- Rb₂UBr₆ (Fm3̄m, #225): HLE17 (remark: doubtful) density of states within about 0.2 eV of the Fermi level 0.906 states/eV per atom, spin polarisation near the Fermi level 100 %
- Y₄N₃ (R3̄m, #166): isotropic Eliashberg theory in r2SCAN superconducting temperature by isotropic Eliashberg theory 0.0 K
- PtGe₂Te₂I₂Cl₂ (P3̄m1, #164): rev-vdW-DF2 formation energy -0.52 eV/atom
- Ba₂NbN₃ (C2/c, #15), (001) surface, N-terminated, with Ba beneath, from the bulk band edges: hybrid DFT (HSE06) surface electron affinity 1.46 eV
- ScAlCO (R3̄m, #166): r2SCAN with spin–orbit coupling (remark: The undoped crystal's own electrons and holes change the coefficient by 10 μV/K or more up to 10¹⁸ per cm³ at 600 K and up to 10¹⁹ at 900 K, and the second set's often at heavier doping and lower temperature too. Those values hang on the gap, and on giving electrons and holes the same relaxation time. r2SCAN usually makes a gap too narrow. HSE06 gives these bands a gap of 1.18 eV) undoped Seebeck coefficient (300 K) -76 μV/K, undoped Seebeck coefficient (600 K) -36 μV/K, undoped Seebeck coefficient (900 K) -19 μV/K
- Rh₂MoAl (P4/mmm, #123): DFT (r2SCAN) elastic constant (C11) 483 GPa, elastic constant (C12) 106 GPa, elastic constant (C13) 177 GPa, elastic constant (C33) 385 GPa, elastic constant (C44) 173 GPa, elastic constant (C66) 113 GPa
- ScRhNiIn (F4̄3m, #216): PET-OMat-S (machine-learned potential) shear modulus (Hill average) 24.92 GPa, Young's modulus (Hill average) 70.32 GPa, elastic constant C11 136.1 GPa, elastic constant C12 128.9 GPa, elastic constant C44 66.85 GPa, Poisson's ratio (Hill average) 0.411
- Fr2AgAsBr6 (Fm-3m): r2SCAN with spin–orbit coupling valence spin splitting 0.00 meV, valence spin splitting coefficient α 0.00 eV Å, conduction spin splitting 0.00 meV, conduction spin splitting coefficient α 0.00 eV Å
- HfZrSn₄ (Amm2, #38): DFT (r2SCAN) calculated band gap with spin-orbit coupling 0.00 eV
- Ca₂BiO₄ (Pbam, #55): DFT (r2SCAN) bulk modulus 112 GPa
- RbNa₂Ge₂Br₇ (Imm2, #44): r2SCAN+rVV10 electron density of states mass 1.1 m_e, effective density of conduction states at 300 K 2.9e+19 per cm³, distance to the next conduction band 0.30 eV, hole mass 0.29 m_e, hole density of states mass 0.85 m_e, effective density of valence states at 300 K 2e+19 per cm³
- mullite-type YMn₂O₅: r2SCAN+U specific heat at 300 K 0.534 J/(g K)
- BiInSe₃ (R3m, #160): r2SCAN shifted to the HSE06 gap with spin–orbit coupling calculated onset above band gap 0.07 eV, onset of direct absorption at 10 per μm 1.82 eV, direct absorption at 589 nm 32 per μm, efficiency of an ideal solar cell 0.5 μm thick by direct absorption 20.8 %
- loellingite iron diarsenide (101)/tetragonal BaHfN₂(001) stack: r2SCAN+rVV10 with HSE06 band edges valence offset (film less substrate) 1.70 eV, conduction offset (film less substrate) 0.88 eV
- Mg₃FeInN₄ (Pbcn, #60): DFT (r2SCAN) formation energy -0.53 eV/atom
- BaSn₂O₃ (C2/c, #15), holes: r2SCAN with spin–orbit coupling Seebeck coefficient at 300 K (doping 1e+18 per cm³) 555 μV/K, Seebeck coefficient at 300 K (doping 1e+19 per cm³) 357 μV/K, Seebeck coefficient at 300 K (doping 1e+20 per cm³) 165 μV/K, Seebeck coefficient at 300 K (doping 1e+21 per cm³) 36 μV/K
- GeSi₅ (Imm2, #44), uniaxial strain ∥ [001]: +3%, transverse dimensions constant: hybrid DFT (HSE06) calculated smallest direct gap 1.767 eV
- Y3Ru2Cd (P4/mmm): SCAN (remark: doubtful: the average over energy may be far from the value at the Fermi level itself, and can even change the other way) density of states within about 0.4 eV of the Fermi level 0.560 states/eV per atom
- TlCu₂GaS₄ (I4̄2m, #121): hybrid DFT (HSE06) calculated least direct gap 0.59 eV, calculated band gap with spin-orbit coupling 0.60 eV, calculated least direct gap with spin-orbit coupling 0.60 eV
- zinc-blende AlAs, electron self-trapping: DFT (r2SCAN) (remark: no self-trapped carrier was found) trapping energy 0.00 eV
- Zr₂Cr₃Ru (Cmcm, #63): DFT (r2SCAN) magnetic moment 0.39 μB/atom
- La₂GaP (Cmcm, #63): DFT (r2SCAN) plasma energy (a) 2.6 eV, plasma energy (b) 0.56 eV, plasma energy (c) 2.9 eV
- PdPtSb (Pnma, #62): DFT (r2SCAN) wavelength (dip in reflectance) 420 nm, reflectance (dip in reflectance) 43 %
- Ca₂Mg₃CdNiS₇ (P1, #1): DFT (r2SCAN) magnetic moment 0.00 μB/atom
- BaCu2F8 (I422): DFT (r2SCAN) electron effective mass 13.00 m_e
- Sc₂O₂(SeO₃) (P2₁/c, #14), (100) surface, O-terminated, with Se beneath, from the bulk band edges: DFT (r2SCAN) surface electron affinity 2.19 eV
- Pd₈ZnSb₂ (C2/m, #12): DFT (r2SCAN) mean Bader basin volume (Pd) 16.7 Å³, mean Bader basin volume (Zn) 11.3 Å³, mean Bader basin volume (Sb) 17.0 Å³
- LaZrAs (P4/nmm): SCAN formation energy -1.10 eV/atom
- K4H2S (I41/amd): r2SCAN+rVV10 energy above hull 39 meV/atom, cohesive energy 2.32 eV/atom, density 1.65 g/cm³
- SnS (Pnma, #62), uniaxial strain ε = +2.4% along [001]: DFT (r2SCAN) (remark: doubtful: it relaxed to a cell whose proportions differ from the given one's by over 8%) volume 25.8 Å³/atom [experiment: unstrained SnS (Pnma): volume = 24.31 Å³/atom (diffraction)]
- Hf₅Pd (P4/mmm, #123): BLYP density of states within about 0.2 eV of the Fermi level 1.077 states/eV per atom
- Ba₂TeSe (R3̄m, #166): r2SCAN+rVV10 isochoric specific heat at 298 K 0.204 J/(g K)